Within r²SCAN+rVV10, the (001) surface of Sr2La5O3N4 (I4/mmm) is found to have a surface energy per unit area of 0.7 J m-2. Within r²SCAN+rVV10 with HSE06 band edges, cubic Cu<sub>3</sub>TaS<sub>4</sub>(110) grown on cubic Si(110), coincidence cell 3 is found to have a valence-band offset (Cu<sub>3</sub>TaS<sub>4</sub> minus Si) of -0.988 eV and a conduction-band offset (Cu<sub>3</sub>TaS<sub>4</sub> minus Si) of 0.743 eV. Within r²SCAN+rVV10, tetragonal CsPb2Br5 (I4/mcm) is found to have an atomic volume of 33 Å3/atom. Within B3LYP, skutterudite Ru<sub>4</sub>CeP<sub>12</sub> is found to have an E<sub>f</sub> of -0.7 eV per atom. Within r²SCAN, V<sub>3</sub>Ti<sub>2</sub>C<sub>4</sub> (C2/m) is found to have an ω<sub>p</sub> of 2.96 eV, a Fermi velocity v<sub>F</sub> (rms) of 2.81 ×10⁵ m/s, a resistivity–mean free path product (ρλ) of 17.2 ×10⁻¹⁶ Ω m², a minimum unscreened plasma frequency of 2.68 eV, a maximum plasma frequency of 3.22 eV and an electrical resistivity times electron mean free path (ρ·λ) for transport along the best axis of 15.9 ×10⁻¹⁶ Ω m². MnCo<sub>3</sub>O<sub>8</sub> (R-3m) was studied in r²SCAN+U+rVV10, where its E above hull equals 175 meV per atom and its density ρ equals 4.95 g/cm^3. Fluorine incorporated on the selenium sublattice in InZnAgSe<sub>3</sub> (Cm) (lattice site 2a (0.5 0 0.27), growth environment most favourable for its incorporation) was studied in r²SCAN+rVV10 with HSE06 band edges (remark: further charges may be stable), where its charge-state +1 formation energy (E<sub>F</sub> at the VB maximum) equals 0.71 eV and its charge-state -1 formation energy (E<sub>F</sub> at the VB maximum) equals 2.40 eV. ScCsS<sub>2</sub> (R-3m) was studied in LAK, where its electron effective mass m* equals 0.55 m₀. Within r²SCAN, Hf2PdZn16 (R3m) is found to have an interband ε<sub>2</sub> at 0.5 eV of 93, an interband ε<sub>2</sub> at 0.75 eV of 57, an interband ε<sub>2</sub> at 1 eV of 38, an interband ε<sub>2</sub> at 1.25 eV of 27, an interband ε<sub>2</sub> at 1.5 eV of 23 and an interband ε<sub>2</sub> at 2 eV of 24. Within r²SCAN, with independent particles, Al<sub>4</sub>Mg<sub>2</sub>Ca<sub>3</sub>Si<sub>4</sub>P<sub>2</sub> (P-3m1) is found to have a film k at 365 nm of 2.74 and a film RI at 365 nm of 3.47. A pair made of scandium incorporated on the magnesium sublattice and boron incorporated on the magnesium sublattice in MgO (magnesium oxide) (Fm-3m) was studied in PBE0 (remark: B_Mg–Sc_Mg(-2) has rearranged away from the named sites; some electrons of B_Mg(-2) may be the host's own), where its binding energy E<sub>b</sub> (energy released on pairing) for B<sub>Mg</sub><sup>2-</sup> + Sc<sub>Mg</sub><sup>0</sup> → (B<sub>Mg</sub>–Sc<sub>Mg</sub>)<sup>2-</sup> equals 1.51 eV. Within r²SCAN, NbP<sub>2</sub>O<sub>7</sub> (niobium pyrophosphate) (P2<sub>1</sub>) is found to have a mean on-site interatomic force constant (IFC) for Nb of 438 N/m, a mean on-site interatomic force constant (IFC) for P of 997 N/m and a mean on-site interatomic force constant (IFC) for O of 365 N/m. Within r²SCAN, Ca<sub>5</sub>Ge<sub>4</sub> (C2/m) is found to have a resistivity–mean free path product along the worst axis of 152 ×10⁻¹⁶ Ω m². Within PBEsol, the (100) surface plane of K<sub>2</sub>CN<sub>2</sub> (potassium cyanamide) (C2/m) (8.1 Å thick) is found to have a surface energy per unit area of 0.5 J m-2. MnZr<sub>5</sub>Sb<sub>2</sub> (I4/mcm) was studied in r²SCAN, for the best-conducting or the mean polarisation (remark: above a zero of ε1 at 1.09 eV that is too damped to count), where its lowest plasmon resonance energy (max-conductivity or avg. polarization) equals 17.15 eV. Within HSE06, Bi<sub>2</sub>SbTe<sub>3</sub> (P-3m1) is found to have a calculated electronic band gap E<sub>g</sub> with SOC included of 0.00 eV. The (100) surface plane of Ru<sub>2</sub>CaAs<sub>2</sub> (I4/mmm) (6.2 Å thick) was studied in PBEsol, where its density of states within about 0.2 eV of the Fermi energy equals 0.728 states/eV per atom. A pair made of interstitial gallium and cadmium incorporated on the gallium sublattice in wurtzite gallium nitride was studied in r²SCAN, where its metastable trap level E<sub>t</sub> − E<sub>v</sub> (1+/2+) equals 2.19 eV and its metastable trap level E<sub>t</sub> − E<sub>v</sub> (0/1+) equals 2.12 eV. Within r²SCAN with HSE06 band edges, silicon incorporated on the aluminum sublattice in ordered In<sub>0.25</sub>Al<sub>0.75</sub>N (Cm) (Wyckoff site 2a, x = 0.5, y = 0, z = 0.5) (remark: further charges may be stable) is found to have a trap level E<sub>t</sub> − E<sub>v</sub> (0/1+) of 3.46 eV and a trap depth E<sub>c</sub> − E<sub>t</sub> (0/1+) of 0.04 eV. Within r²SCAN, HfNb(PO4)3 (R3c) is found to have a 5d orbital population per Hf atom (occupied states) of 1.7, a Hf 5d-band center vs. VBM (occupied states) of -3.88 eV, a 4d orbital population per Nb atom (occupied states) of 2.5, a Nb 4d-band center vs. VBM (occupied states) of -4.50 eV, a 3p orbital population per P atom (occupied states) of 1.0 and a P 3p-band center vs. VBM (occupied states) of -5.12 eV. Within r²SCAN0, CsYZnSe3 (Cmcm) (on the r2SCAN+rVV10 structure) is found to have a calculated minimum direct energy gap of 4.10 eV. When it is measured, the band gap is 2.29 eV ((001) face, optical). Pb<sub>2</sub>As<sub>3</sub>O<sub>6</sub>Br (P2<sub>1</sub>/m) (for T = 300 K) was studied in r²SCAN, where its cutoff frequency for 50% of the phonon heat transport equals 53 cm^-1 and its cutoff frequency for 90% of the phonon heat transport equals 388 cm^-1. PbSe2 (I4/mcm) was studied in PBEsol, where its lowest q = 0 optical phonon frequency ν<sub>opt</sub> (minus sign if imaginary) equals -48.12 cm^-1. Within PBEsol, ordered In<sub>0.5</sub>Ga<sub>0.5</sub>P<sub>0.5</sub>Sb<sub>0.5</sub> (P3m1) is found to have a lowest q = 0 optical phonon frequency ν<sub>opt</sub> (minus sign if imaginary) of 35.25 cm^-1.